{"compound": "Hf2ZrN4 (hafnium zirconium nitride)", "space_group": "Cmcm", "method": "r2SCAN, harmonic, at constant volume", "harmonic heat capacity at 298 K by r2SCAN [J/(mol K)]": 132.3}
{"compound": "Tl3Sc2InTe6", "space_group": "C2/m", "method": "r2SCAN+rVV10", "energy above hull [meV/atom]": 44, "cohesive energy [eV/atom]": 3.60, "states at Fermi level [per eV per atom]": 0.16, "unenhanced Sommerfeld coefficient [mJ/(mol K²)]": 4.4, "density [g/cm³]": 6.93, "formation energy with spin-orbit coupling [eV/atom]": -0.798}
{"compound": "CaIn2P2 (calcium indium phosphide)", "space_group": "R-3m", "method": "PET-OMAD-S (machine-learned potential)", "entropy at 298.15 K [J/(mol K)]": 167.10}
{"compound": "Mg6Pd2Cu intermetallic", "space_group": "P-3m1", "method": "r²SCAN", "energy above hull [meV/atom]": 51, "cohesive energy [eV/atom]": 2.82, "states at Fermi level [per eV per atom]": 0.34, "unenhanced Sommerfeld coefficient [mJ/(mol K²)]": 7.29, "density [g/cm³]": 4.48}
{"compound": "amorphous Si60N40 (ρ = 2.742 g/cm³)", "method": "r2SCAN+rVV10", "remark": "a learned potential made the glass", "vibrational entropy at 300 K [k_B per atom]": 1.56, "zero-point energy [meV/atom]": 93.1}
{"compound": "Y2Ni3 intermetallic", "space_group": "Fdd2", "method": "r²SCAN", "energy above hull [meV/atom]": 32, "cohesive energy [eV/atom]": 4.78, "states at Fermi level [per eV per atom]": 0.65, "unenhanced Sommerfeld coefficient [mJ/(mol K²)]": 7.65, "density [g/cm³]": 6.77}
{"compound": "löllingite (FeAs2)", "system": "at 4 GPa", "method": "GGA-PBEsol", "lowest optical phonon at the zone centre (negative if imaginary) [cm⁻¹]": 130.9, "mean linear thermal expansion coefficient at 300 K [10⁻⁶/K]": 6.726, "mean Grüneisen parameter at 300 K": 1.386, "heat capacity at constant pressure at 300 K [J/(mol K)]": 67.29, "entropy at 298.15 K [J/(mol K)]": 73.83, "observed": "FeAs2 (Pnnm) at ambient pressure: heat capacity = 17.8 cal/(mol K) (283 to 373 K), standard entropy = 80.1 J/(mol K) (298.15 K, evaluated compilation)"}
{"compound": "amorphous W54Ta38Ir8", "method": "r²SCAN", "remark": "a learned potential made the glass; some cells are partly ordered", "vibrational entropy at 300 K [k_B per atom]": 4.68, "zero-point energy [meV/atom]": 24.5}
{"compound": "TaVTi4Ga2 intermetallic", "space_group": "I4/mmm", "method": "PBEsol+DMFT", "electronic heat capacity coefficient γ [mJ/(mol K²)]": 63.448}
{"compound": "BaRh2P2 (barium rhodium phosphide)", "space_group": "C2/c", "method": "r²SCAN", "energy above hull [meV/atom]": 12, "cohesive energy [eV/atom]": 5.03, "states at Fermi level [per eV per atom]": 0.35, "unenhanced Sommerfeld coefficient [mJ/(mol K²)]": 4.15, "density [g/cm³]": 6.76, "observed": "BaRh2P2 (I4/mmm): Sommerfeld coefficient = 9.2 mJ/(mol K²) (from 0.5 to 1.0 K, by heat capacity, on single crystals)"}
{"compound": "Ba3Ni2Al2 intermetallic", "space_group": "Pbcm", "method": "r²SCAN", "energy above hull [meV/atom]": 300, "cohesive energy [eV/atom]": 3.32, "states at Fermi level [per eV per atom]": 0.72, "unenhanced Sommerfeld coefficient [mJ/(mol K²)]": 11.97, "density [g/cm³]": 5.06}
{"compound": "beta-Rh2As", "method": "r²SCAN", "energy above hull [meV/atom]": 109, "cohesive energy [eV/atom]": 5.00, "states at Fermi level [per eV per atom]": 0.67, "unenhanced Sommerfeld coefficient [mJ/(mol K²)]": 4.74, "density [g/cm³]": 10.83}
{"compound": "Zr2NiZn6 intermetallic", "space_group": "P-3m1", "method": "r²SCAN", "energy above hull [meV/atom]": 58, "cohesive energy [eV/atom]": 3.04, "states at Fermi level [per eV per atom]": 0.50, "unenhanced Sommerfeld coefficient [mJ/(mol K²)]": 10.71, "density [g/cm³]": 7.59}
{"compound": "PtNi8 intermetallic", "space_group": "I4/mmm", "system": "(100) face, 3.7 Å film", "method": "PBEsol+DMFT", "electronic heat capacity coefficient γ [mJ/(mol K²)]": 330.12}
{"compound": "ZrTi2Al4 intermetallic", "space_group": "I4/mmm", "method": "PBEsol+DMFT", "electronic heat capacity coefficient γ [mJ/(mol K²)]": 14.420}
{"compound": "CoNi2Ge", "space_group": "P4/mmm", "system": "on the lattice of CoNi2Sn", "method": "PBEsol+DMFT", "electronic heat capacity coefficient γ [mJ/(mol K²)]": 61.64}